First-principles data

B3LYP predicts that InPS4 (I-4) has a mean atomic volume of 27.4 A^3/atom. As measured, it has a volume of 23.87 Å³/atom (diffraction).

DFT (PBEsol) gives CRu3Ta (#221) a mean atomic volume of 12.9 A^3/atom.

r2SCAN meta-GGA predicts that La8FeCu2 (C2/m) has a mean atomic volume of 31.2 A^3/atom.

r²SCAN+rVV10 gives C12H8Cl2MnN4 (#14) a mean atomic volume of 11.5 A^3/atom.

OFR2 predicts that In4Al2P3As3 (P3m1) (at 4 GPa) has a mean atomic volume of 23.6 A^3/atom.

r2SCAN meta-GGA gives InSe4Ti2 (#227) a mean atomic volume of 24.1 A^3/atom.

HSE06 hybrid DFT predicts that BaCu2O2 (#141) has a mean atomic volume of 16.7 A^3/atom. Experimentally, it has a volume of 16.48 Å³/atom (diffraction).

r²SCANh predicts that FeB-type HfSi (#62) has a mean atomic volume of 16.9 A^3/atom. Measurements on HfSi (Pnma) find a volume of 16.97 Å³/atom (diffraction).

DFT (PBEsol) predicts that BiCd2In2SbSe2 (#6) (1 + 1 superlattice) has a mean atomic volume of 32.0 A^3/atom.

HSEsol predicts that BiErO9W2 (#62) has a mean atomic volume of 13.2 A^3/atom. When it is measured, the volume is 13.79 Å³/atom (293 K, diffraction).

r²SCAN+U+rVV10 gives Cs2KMnCl6 (I4/mmm) a mean atomic volume of 30.1 A^3/atom.

DFT (PBEsol) gives ScSeY (#129) a mean atomic volume of 21.1 A^3/atom.

r2SCAN meta-GGA predicts that CuSb2Sc6 (#189) has a mean atomic volume of 22.4 A^3/atom.

r2SCAN meta-GGA predicts that N2Sc3Ti (#194) (at 6 GPa) has a mean atomic volume of 14.2 A^3/atom.

PET-OMat-S (machine-learned potential) predicts that La2MoO6 (#68) has a mean atomic volume of 15.3 A^3/atom. In the lab, La2MoO6 (I-42m) shows a volume of 14.85 Å³/atom (diffraction).

PET-OMAD-S (machine-learned potential) gives Bi2Ni (#12) (at 0.5 GPa) a mean atomic volume of 22.9 A^3/atom.